Task: estimate the SevenNet-l3i5 (machine-learned potential) result for copper aluminum oxide (CuAlO2) (space group Cmcm, No. 63).
Answer: mean atomic volume 10.2 Å3/atom
Experimentally, CuAlO2 (R-3m) has a volume of 10.04 Å³/atom (diffraction).

Q: What does r2SCAN+rVV10 give for CaMg4Te5 (space group I4/mmm, No. 139)?
A: The shear modulus is 32 GPa and the Young's modulus of elasticity is 79 GPa.

Q: What does r2SCAN meta-GGA give for SrCuZn11 (space group C2/m, No. 12)?
A: The average Bader volume per Sr atom is 17.7 Å3, the average Bader volume per Cu atom is 14.3 Å3 and the average Bader volume per Zn atom is 15.5 Å3.

Q: What does r2SCAN+U give for MgCoF6 (space group P-31c)?
A: The K0 is 51 GPa.

Q: What does r2SCAN meta-GGA give for BaMgAsF (space group P4/nmm, No. 129)?
A: The shear modulus is 29.6 GPa, the Young's modulus of elasticity is 73.8 GPa, the Poisson's ratio is 0.25, the crystal density is 4.57 g/cm³, the bulk modulus −V(∂P/∂V) is 47.9 GPa and the elastic anisotropy (universal index) is 0.40.

Task: estimate the r2SCAN+rVV10 result for a random alloy of Mo0.872Sn0.128S2 (space group R3m).
Answer: mean atomic volume 18.7 Å3/atom

Task: estimate the r2SCAN meta-GGA result for SrNiZnGe2 (space group I-4m2).
Answer: real permittivity ε′ at 633 nm 7.8 and Im(ε) at 633 nm 12

Task: estimate the GGA-PBEsol result for rhombohedral bismuth (+3% [1-100] uniaxial strain, lateral dimensions fixed).
Answer: lowest ω_opt(Γ) (< 0 if imaginary) 58.00 cm⁻¹

Task: estimate the r2SCAN meta-GGA result for LiAg2ScF6 (space group P2_1/c, No. 14).
Answer: average electron effective mass 0.54 m_e

Q: What does r2SCAN meta-GGA give for L10 FePt (space group P4/mmm)?
A: The interband part of Im ε(ω) at a photon energy of 0.5 eV is 7.3, the interband part of Im ε(ω) at a photon energy of 0.75 eV is 9.3, the interband part of Im ε(ω) at a photon energy of 1 eV is 11, the interband part of Im ε(ω) at a photon energy of 1.25 eV is 17, the interband part of Im ε(ω) at a photon energy of 1.5 eV is 21 and the interband part of Im ε(ω) at a photon energy of 2 eV is 29.

Q: What does r2SCAN meta-GGA give for Sc6P3SeS2 (space group C2/m, No. 12)?
A: The density of electronic states at εF is 0.37 per eV per atom.

Task: estimate the r2SCAN meta-GGA result for Ba3LaTl4 (space group P4/mmm).
Answer: mean atomic volume 36.7 Å3/atom

Task: estimate the r2SCAN meta-GGA result for Sc4NiPt2Zn (space group R-3m, No. 166).
Answer: elastic tensor component C11 189 GPa, elastic tensor component C12 98.4 GPa, elastic tensor component C13 87.8 GPa, elastic tensor component C33 196 GPa, elastic tensor component C44 30.7 GPa and elastic tensor component C14 -13.0 GPa

Q: What does r2SCAN with spin–orbit coupling give for Ag3Bi3SnSe8 (space group R-3m, No. 166) (remark: The undoped crystal's own electrons and holes change the coefficient by 10 μV/K or more up to 10¹⁹ per cm³ at 300 K, up to 10²⁰ at 600 K and up to 10²⁰ at 900 K, and the second set's often at heavier doping and lower temperature too. Those values hang on the gap, and on giving electrons and holes the same relaxation time. r2SCAN usually makes a gap too narrow. HSE06 gives these bands a gap of 0.45 eV)?
A: The undoped conductivity σ divided by scattering time τ at 300 K is 0.46 ×10¹⁸ per Ω m s, the undoped conductivity σ divided by scattering time τ at 600 K is 2.6 ×10¹⁸ per Ω m s and the undoped conductivity σ divided by scattering time τ at 900 K is 6.5 ×10¹⁸ per Ω m s.

Task: estimate the HSE06 with spin–orbit coupling result for electron carriers in Ca2VO3(AsO4) (space group Cm, No. 8) (remark: The electrons are so heavy that they may hop rather than move in bands, which the calculation assumes).
Answer: Seebeck coefficient α for a doping density of 1e+18/cm³ at 600 K -852 uV/K, Seebeck coefficient α for a doping density of 1e+19/cm³ at 600 K -654 uV/K, Seebeck coefficient α for a doping density of 1e+20/cm³ at 600 K -455 uV/K and Seebeck coefficient α for a doping density of 1e+21/cm³ at 600 K -255 uV/K

Q: What does HSE06 hybrid DFT give for K2Nd(NO3)5·2H2O (space group Fdd2) (remark: 4f levels left out)?
A: The calculated Eg (direct) is 5.60 eV.

Task: estimate the r2SCAN+rVV10 result for C11H11ClN2O2S (space group P-1, No. 2).
Answer: mean atomic volume 10.2 Å3/atom

Task: estimate the r2SCAN meta-GGA result for UCrB4 (space group Pbam, No. 55).
Answer: maximum sphere-projected spin moment 1.37 μ_B, mean spin-splitting energy over the uppermost 1 eV of the occupied bands 0.025 eV, mean spin-splitting energy over the first 1 eV of the unoccupied bands 0.021 eV, largest transport spin polarization 29 % and energy change from the most favourable altermagnetic order to the most favourable competing order 3.4 meV per magnetic atom

Task: estimate the r2SCAN+rVV10 result for Sr2ScO3Br (space group P4/nmm, No. 129).
Answer: elastic tensor component C11 156 GPa, elastic tensor component C12 68.7 GPa, elastic tensor component C13 34.5 GPa, elastic tensor component C33 63.9 GPa, elastic tensor component C44 40.8 GPa and elastic tensor component C66 72.8 GPa

Q: What does r2SCAN meta-GGA give for LiSr2AgO4 (space group P4/mmm, No. 123) (remark: doubtful)?
A: The hole eff. mass (directional harmonic avg.) is 1.016 m_e.

Q: What does HSE06 hybrid DFT give for In3GaP4 (space group P-43m)?
A: The calculated Eg (direct) is 1.64 eV.
In the lab, In0.75Ga0.25P (P63mc) shows a band gap of 1.6 eV (nanostructure, 10 K, photoluminescence assigned to band-to-band emission).

Q: What does GGA-PBEsol give for TaTi3C2Ge2 (space group Pmm2, No. 25) (uniaxially strained by -0.8% along [001])?
A: The strain energy is 0.736 meV/atom and the uniaxial stress (tension positive) is -1.936 GPa.

Task: estimate the r2SCAN+rVV10, against HSE06's band edges result for a H interstitial defect in Be4PoSe3 (space group P3m1, No. 156).
Answer: H⁺ interstitial formation energy at the valence band edge 2.24 eV

Q: What does MACE-MPA-0+D3(BJ) (machine-learned potential) give for CdZn4S2Te3 (space group R3m, No. 160) (-0.8% (10-10) biaxial strain)?
A: The lowest ω_opt(Γ) (< 0 if imaginary) is 23.98 cm⁻¹.

Q: What does r2SCAN+rVV10 give for a P-3m1 BaMg2Bi2(0001)/Fm-3m Ba2MgWO6(100) stack?
A: The work of separation W_sep is 1.13 J/m^2, the minimum atom–atom distance between film and substrate is 2.04 Å and the interface dipole potential is 0.343 eV.

Task: estimate the r2SCAN meta-GGA result for Rb2TiWN4 (space group I-4, No. 82) (+2% (001) biaxial strain).
Answer: average electron effective mass 0.56 m_e

Task: estimate the anisotropic Eliashberg theory in r2SCAN result for Rh2B (space group P6_3/mmc, No. 194) (spin-orbit: if heavy).
Answer: anisotropic Eliashberg Tc (r2SCAN, with any spin-orbit correction) 1.6 K

Q: What does r2SCAN with HSE06 band edges give for the Pd2B–CdS(0001) interface (remark: this method failed its lab check)?
A: The n-type SBH is 0.52 eV and the p-type SBH is 1.64 eV.

Task: estimate the r2SCAN meta-GGA result for LaYO3 (space group Ibca).
Answer: formation energy relative to the convex hull 32 meV/atom, cohesive energy 7.06 eV atom⁻¹ and crystal density 5.51 g/cm³

Q: What does r2SCAN meta-GGA give for Na3Sc2IrO6 (space group C2/m, No. 12)?
A: The hole effective mass at 5° from the a axis is 3.8 m_e, the effective mass of holes in the b direction is 4.3 m_e and the hole effective mass at 5° from the normal to the ab plane is 5.3 m_e.

Q: What does r2SCAN+rVV10 give for amorphous Si0.77Ca0.23O0.674N0.73 (remark: a learned potential made the glass)?
A: The electronic dielectric constant is 3.27 and the static dielectric constant ε0 is 8.96.

Q: What does r2SCAN meta-GGA give for Sr2YPt4In3 (space group P-4m2, No. 115)?
A: The hyperbolic spectral bandwidth Δ(ħω) is 0.00 eV and the average interband contribution to Im(ε) in the 800–2500 nm range is 37.